First-principles data

HSEsol predicts that Hf2SnC MAX phase in P63/mmc has an elastic constant C33 of 269 GPa, an elastic constant C44 of 110 GPa and an elastic constant C66 of 101 GPa.
LDA predicts that Ti2N2O in I4/mmm has an elastic constant C33 of 265.9 GPa, an elastic constant C44 of 29.04 GPa and a Poisson's ratio (Hill average) of 0.391.
PBEsol predicts that Sc4PdPt2Ga in R-3m has an elastic constant C33 of 205.7 GPa, an elastic constant C44 of 31.89 GPa, a Poisson's ratio (Hill average) of 0.359, a longitudinal speed of sound in a polycrystal of 4.520 km/s, a transverse speed of sound in a polycrystal of 2.118 km/s and an elastic Debye temperature of 272.9 K.
PBEsol gives K3AuI2 in I4/mmm an elastic constant C33 of 29.91 GPa, an elastic constant C44 of 3.07 GPa, a Poisson's ratio (Hill average) of 0.293, a longitudinal speed of sound in a polycrystal of 2.287 km/s, a transverse speed of sound in a polycrystal of 1.237 km/s and an elastic Debye temperature of 119.1 K.
HSE06 gives ZnInAl in P4/nmm an elastic constant C33 of 98.45 GPa, an elastic constant C44 of 17.19 GPa, a Poisson's ratio (Hill average) of 0.351, a longitudinal speed of sound in a polycrystal of 3.525 km/s, a transverse speed of sound in a polycrystal of 1.687 km/s and an elastic Debye temperature of 208.7 K.
PBE predicts that hexagonal CdS has an elastic constant C33 of 85.6 GPa, an elastic constant C44 of 15.1 GPa and an elastic constant C66 of 16.7 GPa. Measurements on it find a C33 of 93.8 GPa (hexagonal, single crystal, constant electric field), a C44 of 15.04 GPa (hexagonal, single crystal, constant electric field) and a C66 of 16.3 GPa.
r2SCAN predicts that Au5NiSb in P4/mmm has an elastic constant C33 of 145.0 GPa, an elastic constant C44 of 28.77 GPa, a Poisson's ratio (Hill average) of 0.412 and a longitudinal speed of sound in a polycrystal of 3.152 km/s.
r2SCAN predicts that Ca2SeF2 in P-3m1 has an elastic constant C33 of 131.1 GPa, an elastic constant C44 of 46.35 GPa, a Poisson's ratio (Hill average) of 0.254, a longitudinal speed of sound in a polycrystal of 5.723 km/s, a transverse speed of sound in a polycrystal of 3.287 km/s and an elastic Debye temperature of 411.5 K.
PBEsol gives CaRuPtSi2 in I-4m2 an elastic constant C33 of 223.8 GPa, an elastic constant C44 of 78.14 GPa, a Poisson's ratio (Hill average) of 0.245, a longitudinal speed of sound in a polycrystal of 5.728 km/s, a transverse speed of sound in a polycrystal of 3.330 km/s and an elastic Debye temperature of 431.3 K.
RPBE predicts that Ca4GdO(BO3)3 in Cm has an elastic constant C33 of 141 GPa, an elastic constant C44 of 29.8 GPa and an elastic constant C66 of 46.2 GPa.
r2SCAN gives Os4Rh5 in I4/mmm an elastic constant C33 of 542.5 GPa, an elastic constant C44 of 250.5 GPa, a Poisson's ratio (Hill average) of 0.246, a longitudinal speed of sound in a polycrystal of 5.973 km/s, a transverse speed of sound in a polycrystal of 3.465 km/s and an elastic Debye temperature of 476.4 K.
PBEsol predicts that ScPd6Si2 in P-62m has an elastic constant C33 of 178.1 GPa, an elastic constant C44 of 64.87 GPa, a Poisson's ratio (Hill average) of 0.381, a longitudinal speed of sound in a polycrystal of 4.964 km/s, a transverse speed of sound in a polycrystal of 2.176 km/s and an elastic Debye temperature of 299.5 K.
PBEsol gives Ti4MoCo3 in P4/mmm an elastic constant C33 of 324.3 GPa, an elastic constant C44 of 49.10 GPa, a Poisson's ratio (Hill average) of 0.372, a longitudinal speed of sound in a polycrystal of 6.005 km/s, a transverse speed of sound in a polycrystal of 2.708 km/s and an elastic Debye temperature of 383.6 K.
PBEsol gives Pt3Hg2 in P-3m1 an elastic constant C33 of 285.9 GPa, an elastic constant C44 of 30.49 GPa, a Poisson's ratio (Hill average) of 0.415, a longitudinal speed of sound in a polycrystal of 3.487 km/s, a transverse speed of sound in a polycrystal of 1.331 km/s and an elastic Debye temperature of 175.6 K.
PBEsol gives Co2Si2Ge in P-3m1 an elastic constant C33 of 307.1 GPa, an elastic constant C44 of 81.47 GPa, a Drude plasma energy (mean over directions) of 3.005 eV, a Drude plasma energy (in the basal plane) of 3.232 eV, a Drude plasma energy (along c) of 2.490 eV and a resistivity times mean free path, ρλ (mean over directions) of 21.50 10⁻¹⁶ Ω m².
BLYP predicts that D024 TiNi3 has an elastic constant C33 of 303 GPa, an elastic constant C44 of 70.4 GPa and an elastic constant C66 of 86.2 GPa.
r2SCAN gives Y2S3 in P-3m1 an elastic constant C33 of 81.68 GPa, an elastic constant C44 of 42.32 GPa, a Poisson's ratio (Hill average) of 0.393, a longitudinal speed of sound in a polycrystal of 4.929 km/s, a transverse speed of sound in a polycrystal of 2.074 km/s and an elastic Debye temperature of 243.7 K.
PBEsol gives Zr6CuP2 in P-62m an elastic constant C33 of 205.3 GPa, an elastic constant C44 of 81.58 GPa, a Poisson's ratio (Hill average) of 0.288, a longitudinal speed of sound in a polycrystal of 5.777 km/s, a transverse speed of sound in a polycrystal of 3.151 km/s and an elastic Debye temperature of 397.1 K.
vdW-DF3-opt2 predicts that zincblende BP in F-43m has an elastic constant C33 of 342 GPa, an elastic constant C44 of 186 GPa and an elastic constant C66 of 186 GPa. In experiments on BP (F-43m), the C44 is 160 GPa (zincblende, 298 K, Brillouin scattering).
PBEsol gives Sc2InS in R3m an elastic constant C33 of 148.5 GPa, an elastic constant C44 of 53.96 GPa, a Drude plasma energy (mean over directions) of 3.538 eV, a Drude plasma energy (in the basal plane) of 3.987 eV, a Drude plasma energy (along c) of 2.401 eV and a resistivity times mean free path, ρλ (mean over directions) of 18.96 10⁻¹⁶ Ω m².
r2SCAN predicts that ScCoSi in P4/nmm has an elastic constant C33 of 186.4 GPa, an elastic constant C44 of 70.57 GPa, a Poisson's ratio (Hill average) of 0.234, a longitudinal speed of sound in a polycrystal of 6.989 km/s, a transverse speed of sound in a polycrystal of 4.117 km/s and an elastic Debye temperature of 550.0 K.
r2SCAN0 predicts that W has an elastic constant C33 of 620 GPa, an elastic constant C44 of 189 GPa and an elastic constant C66 of 189 GPa. When it is measured, the C44 is 157 GPa (bcc, single crystal).
r2SCAN0 predicts that Ti2GaN in P63/mmc has an elastic constant C33 of 336 GPa, an elastic constant C44 of 137 GPa and an elastic constant C66 of 140 GPa.
optB88-vdW predicts that Ti3Pt2Ga in P4/mmm has an elastic constant C33 of 258.7 GPa, an elastic constant C44 of 102.1 GPa, a Poisson's ratio (Hill average) of 0.299, a longitudinal speed of sound in a polycrystal of 4.994 km/s, a transverse speed of sound in a polycrystal of 2.676 km/s and an elastic Debye temperature of 356.1 K.
PBE gives rocksalt SrO in Fm-3m an elastic constant C33 of 160 GPa, an elastic constant C44 of 54.4 GPa and an elastic constant C66 of 54.4 GPa. As measured, it has a C44 of 59 GPa (rock salt, single crystal).
PBEsol predicts that Ru6CoSi7 in P4/mmm has an elastic constant C33 of 514.2 GPa, an elastic constant C44 of 73.53 GPa, a Poisson's ratio (Hill average) of 0.326, a longitudinal speed of sound in a polycrystal of 6.974 km/s, a transverse speed of sound in a polycrystal of 3.545 km/s and an elastic Debye temperature of 515.7 K.
revPBE+D3 predicts that rocksalt RbF in Fm-3m has an elastic constant C33 of 49.4 GPa, an elastic constant C44 of 9.6 GPa and an elastic constant C66 of 9.6 GPa. When it is measured, the C44 is 9.25 GPa (300 K).
PBEsol predicts that rhombohedral LiNbO3 in R3c has an elastic constant C33 of 233 GPa, an elastic constant C44 of 58.6 GPa and an elastic constant C66 of 68.9 GPa. Measurements on it find a C33 of 245 GPa (trigonal, single crystal, 298 K), a C44 of 59.63 GPa (single crystal, constant electric field, Brillouin scattering) and a C66 of 72.8 GPa (single crystal, congruent composition).
PBEsol gives Ba4Ge3O10 in I4/mmm an elastic constant C33 of 211.9 GPa, an elastic constant C44 of 62.90 GPa, a Poisson's ratio (Hill average) of 0.260, a longitudinal speed of sound in a polycrystal of 5.741 km/s, a transverse speed of sound in a polycrystal of 3.268 km/s and an elastic Debye temperature of 459.7 K.
PBEsol predicts that LuSc2InN4 in I4/mmm has an elastic constant C33 of 351.4 GPa, an elastic constant C44 of 139.6 GPa, a Poisson's ratio (Hill average) of 0.223, a longitudinal speed of sound in a polycrystal of 7.049 km/s, a transverse speed of sound in a polycrystal of 4.207 km/s and an elastic Debye temperature of 604.2 K.
AM05 predicts that inyoite (CaB3O3(OH)5·4H2O) (remark: it relaxed far from the starting structure) has an elastic constant C33 of 49.8 GPa, an elastic constant C44 of 23.9 GPa and an elastic constant C66 of 19.5 GPa.
HSE06 predicts that Zr2TaSiC4 in P3m1 has an elastic constant C33 of 312.3 GPa, an elastic constant C44 of 37.45 GPa, a Poisson's ratio (Hill average) of 0.348, a longitudinal speed of sound in a polycrystal of 6.257 km/s, a transverse speed of sound in a polycrystal of 3.024 km/s and an elastic Debye temperature of 418.0 K.